First-principles data

Y₂AuTe (yttrium gold telluride) (Cmcm); r2SCAN+rVV10; interband ε2 (3 eV): 5.8; interband ε2 (5 eV): 8.6
Pbcm CaNb2O4(100) on F-43m GaAs(110); r2SCAN+rVV10; shortest distance across: 2.59 Å
Hf5Ga2C3 (R-3m), at 12 GPa; DFT (r2SCAN); lattice constant a: 3.221 Å; lattice constant c: 48.46 Å; density: 12.22 g/cm³; mean distance to the nearest neighbour: 2.348 Å; shortest distance from C to its first shell of neighbours: 2.198 Å; longest distance from C to its first shell of neighbours: 2.308 Å
quadruple perovskite CaCu3Mn4O12 (Im-3); r2SCAN+U; field gradient Vzz (Ca): 0.00 ×10²¹ V/m²; field gradient Vzz (Cu): -7.30 ×10²¹ V/m²; field gradient's asymmetry (Cu): 0.11; quadrupole coupling size (Cu): 38.8 MHz; highest NQR line (Cu): 19.5 MHz; field gradient Vzz (Mn): -1.13 ×10²¹ V/m²
SrGa2 (P6/mmm); DFT (r2SCAN); states at the Fermi level per eV per atom of its element (Sr 4d): 0.38; states at the Fermi level per eV per atom of its element (Ga 4s): 0.007; states at the Fermi level per eV per atom of its element (Ga 4p): 0.36
LaY₂HfN₄ (lanthanum yttrium hafnium nitride) (P2/m); DFT (r2SCAN); electrons per atom (filled shells, La 5d): 1.6; band centre from the Fermi level (filled shells, La 5d): -3.52 eV; electrons per atom (filled shells, La 4f): 0.2; band centre from the Fermi level (filled shells, La 4f): -2.81 eV; electrons per atom (filled shells, Y 4d): 1.5; band centre from the Fermi level (filled shells, Y 4d): -3.33 eV
RbMnP (rubidium manganese phosphide) (P4/nmm), at 300 K; r2SCAN+rVV10; frequency below which heat is carried in 100 nm grains (50%): 60 cm-1; frequency below which heat is carried in 100 nm grains (90%): 137 cm-1
Ta3PdIr2 (P4/mmm); DFT (r2SCAN); density of states within about 0.2 eV of the Fermi level: 0.707 states/eV per atom
CaZnMnF₆ (calcium zinc manganese fluoride) (P3̄1c); r2SCAN+U; energy above hull: 65 meV/atom; density: 3.89 g/cm³
Rb₂CaH₄ (rubidium calcium hydride) (I4/mmm); DFT (r2SCAN); mean Bader charge (Rb): 0.79 e; mean Bader charge (Ca): 1.50 e; mean Bader charge (H): -0.77 e
Hf₉Mo₄B (hafnium molybdenum boride) (P6₃/mmc); DFT (r2SCAN); volume: 19.1 Å³ per atom; vs experiment: volume 19.27 Å³/atom (diffraction)
CdBiAs (cadmium bismuth arsenide) (C2/m); r2SCAN+rVV10; elongation of the equilibrium shape: 1.07; flatness of the equilibrium shape: 1.046; share of the equilibrium shape on its main form of face: 30 %; mean surface energy of the equilibrium shape: 0.49 J/m²; formation energy of a 5 nm particle: 0.150 eV per atom; sphericity of the equilibrium shape: 0.92
EuNi₂As₂ (europium nickel arsenide) (I4/mmm); DFT (r2SCAN); elastic constant (C11): 186 GPa; elastic constant (C12): 33.2 GPa; elastic constant (C13): 62.3 GPa; elastic constant (C33): 109 GPa; elastic constant (C44): 57.2 GPa; elastic constant (C66): 34.7 GPa
Ca(BF₄)₂ (R3̄); r2SCAN with spin–orbit coupling; valence spin splitting: 0.00 meV; valence spin splitting coefficient α: 0.00 eV Å; conduction spin splitting: 0.00 meV; conduction spin splitting coefficient α: 0.00 eV Å
In₃Ga₂As₄Sb (R3m), -1% biaxial strain in the (0001) plane; hybrid DFT (HSE06); computed band gap: 0.00 eV
CdF₂(111)/CaF₂(111); r2SCAN+rVV10 with dielectric-dependent hybrid r2SCAN band edges (remark: this method missed its lab check); valence offset (film less substrate): 0.93 eV
Na₃TeF (Pm3̄m); DFT-LDA; lowest optical phonon at the zone centre (negative if imaginary): 116.2 cm⁻¹
TiMo₄ intermetallic (R3̄m); DFT (r2SCAN); volume: 15.6 Å³ per atom
Hf2Ni4Cu3 (C2/m); DFT (r2SCAN); magnetic moment: 0.00 μB per atom
BiCu₂O₄ (bismuth copper oxide) (I4₁/a), (213) surface plane; r2SCAN+U+rVV10 (remark: may be polar); surface energy: 1.25 J/m²
ZrTi₂Mo intermetallic (P4/mmm); DFT (r2SCAN); computed band gap: 0.00 eV
Na₂In₂Se₃S (C2); r2SCAN+rVV10; mean Bader basin volume (Na): 10.7 Å³; mean Bader basin volume (In): 20.4 Å³; mean Bader basin volume (Se): 42.5 Å³; mean Bader basin volume (S): 37.7 Å³
Ni12GaGe3 (P4/mmm); DFT (r2SCAN); field gradient Vzz (Ga): 0.03 ×10²¹ V/m²
InN (indium nitride), holes; HSE06 with spin–orbit coupling; highest power factor over relaxation time (300 K): 12 ×10¹⁰ W/(m K² s); highest power factor over relaxation time (600 K): 34 ×10¹⁰ W/(m K² s); highest power factor over relaxation time (900 K): 59 ×10¹⁰ W/(m K² s)